Simulation summary

Crystal  Space group  Case  Functional  Remark  Result  experiment
Bi2CoO6Rh  P2_1/c  -  r2SCAN+U  -  mean Bader effective charge QB of Bi 1.99 e; mean Bader effective charge QB of Co 1.42 e; mean Bader effective charge QB of Rh 1.50 e; mean Bader effective charge QB of O -1.15 e  -
Ca2GePd4Si3  P-4m2  -  DFT (r2SCAN)  -  atomic volume 18 Å³/atom  -
AgLaNiZn  R3m  -  HSE12s  -  elastic modulus C13 50.30 GPa; elastic modulus C33 96.32 GPa; elastic modulus C44 20.46 GPa; Hill-averaged Poisson ratio 0.353; aggregate compressional wave velocity VP 3.683 km/s; speed of sound (shear waves, polycrystal) 1.754 km/s  -
CrIn2Se4  Imma  neutral Cr antisite on the In site (CrIn) (6-fold site), 28-atom supercell  DFT (PBEsol)  -  density of electronic states g(E) within roughly 0.4 eV on either side of the Fermi level 0.332 states/eV per atom; spin polarisation of the electronic states near the Fermi level 0.22 %; total magnetic moment per cell 15.89 Bohr magnetons; largest on-site spin moment 3.040 Bohr magnetons  -
TlIrS2  P63/mmc  -  WC  doubtful: it includes the strain energy of another functional's geometry  formation energy -0.4 eV per atom  -
La2PtRh4Sb3  P-4m2  -  DFT (r2SCAN)  -  plasma energy 3.23 eV; √⟨v_F²⟩ 3.89 ×10⁵ m/s; product of resistivity and mean free path 20.6 ×10⁻¹⁶ Ω m²; min. plasma freq. 2.14 eV; highest plasma frequency ωp in any direction 3.66 eV; resistivity–mean free path product along the best axis 16.6 ×10⁻¹⁶ Ω m²  -
AlO3V  R-3  -  hybrid DFT (HSE06)  -  atomic volume 9 Å³/atom  -
Cl2O2PrSm  P4mm  -  DFT (r2SCAN)  4f levels left out  E_hull 4 meV per atom; mass per unit volume 5.90 g/cm3  -
O8P2SrZr  P-1  Sr-site La (LaSr)  r2SCAN with HSE06 band edges  further charges may be stable  unpaired-electron count n_unp at a net charge of +1 0.00; unpaired-electron count n_unp at a net charge of 0 1  -
MgS5Se3Zn7  P3m1  -  r2SCAN+rVV10  -  average electron effective mass 0.18 m_e  -
scheelite-type CaMoO4  I4_1/a  -  DFT (r2SCAN)  -  computed minimum direct energy gap 3.79 eV  band gap 4.76 eV (single crystal, optical absorption edge)
MoNi2  Cmcm  -  DFT (r2SCAN)  without LO-TO splitting  ω_max(Γ) 290 cm-1  -